{"compound": "TlAl3Te5", "space_group": "P21", "method": "HSE06", "calculated bandgap [eV]": 1.75}
{"compound": "K₃Fe₂(PO₄)₃", "space_group": "C2/c, no. 15", "method": "HSE06", "calculated bandgap [eV]": 3.82}
{"compound": "Ga₃NP₂", "space_group": "P6₃mc, no. 186", "system": "in the unit cell of Al₃NP₂", "method": "r2SCAN", "calculated bandgap [eV]": 0.00}
{"compound": "Cs₄NpF₁₀", "space_group": "I4/m, no. 87", "method": "HSE06", "calculated bandgap [eV]": 1.70}
{"compound": "RbInO2", "space_group": "R-3m", "method": "r2SCAN+rVV10", "calculated bandgap [eV]": 2.81}
{"compound": "Pb₂PdO₆", "space_group": "Pnnm, no. 58", "method": "HSE06", "calculated bandgap [eV]": 1.65}
{"compound": "Zr₅WZn₂", "space_group": "I4/mmm, no. 139", "system": "-2% equibiaxial strain in (110)", "method": "HSE03+SOC", "calculated bandgap [eV]": 0.00}
{"compound": "Ag₂HgGeTeSSe₂", "space_group": "P1, no. 1", "method": "SG4", "calculated bandgap [eV]": 0.18}
{"compound": "PbHfO₃ (lead hafnate)", "space_group": "R3m, no. 160", "method": "HSE06", "calculated bandgap [eV]": 4.09, "measured": "PbHfO3 (perovskite, Pbam): band gap = 3.4 eV (optical measurement)"}
{"compound": "WPd₆Ga", "space_group": "P4/mmm, no. 123", "system": "+2% equibiaxial strain in (100)", "method": "PBEsol", "calculated bandgap [eV]": 0.00}
{"compound": "Li3Ho2ErSe6", "space_group": "C2/m", "method": "HSE06", "remark": "4f levels left out", "calculated bandgap [eV]": 2.40}
{"compound": "Cu₃Co₉O₁₆", "space_group": "C222, no. 21", "method": "r2SCAN+U", "calculated bandgap [eV]": 0.61}
{"compound": "Ti₂SSeTe₂", "space_group": "R3m, no. 160", "method": "r2SCAN+rVV10", "calculated bandgap [eV]": 0.33}
{"compound": "CsLiCdTe₂", "space_group": "I4̄m2, no. 119", "method": "HSE06", "calculated bandgap [eV]": 2.42}
{"compound": "Bi₂ZnNiO₆", "space_group": "P2₁/c, no. 14", "method": "HSE06", "calculated bandgap [eV]": 0.66}
{"compound": "Bi₂ZrO₅", "space_group": "Cmc2₁, no. 36", "method": "HSE06", "calculated bandgap [eV]": 3.69}
{"compound": "Ni₂IrSn", "space_group": "P4/mmm, no. 123", "method": "r2SCAN", "calculated bandgap [eV]": 0.00}
{"compound": "CuTaSn", "space_group": "P6₃/mmc, no. 194", "method": "HISS", "calculated bandgap [eV]": 0.00}
{"compound": "WZnAl₂", "space_group": "I4̄m2, no. 119", "method": "mBEEF", "calculated bandgap [eV]": 0.00}
{"compound": "Cu₂GeP₂", "space_group": "I4̄2d, no. 122", "method": "HSE06", "calculated bandgap [eV]": 0.00}
{"compound": "C4Cl4S3", "space_group": "P-1", "method": "DD-RSH-CAM", "calculated bandgap [eV]": 3.96}
{"compound": "CsCdBiBr6", "space_group": "P312", "system": "(11-20) surface, 10.9 Å film", "method": "PBEsol", "calculated bandgap [eV]": 2.95}
{"compound": "Cd₇HgSeTe₇", "space_group": "R3m, no. 160", "method": "PBEsol", "remark": "doubtful: the gap is so narrow that the bands may be crossed or inverted", "calculated bandgap [eV]": 0.14}
{"compound": "Li₂CeSc₂Se₆", "space_group": "C2/m, no. 12", "method": "r2SCAN", "calculated bandgap [eV]": 0.99}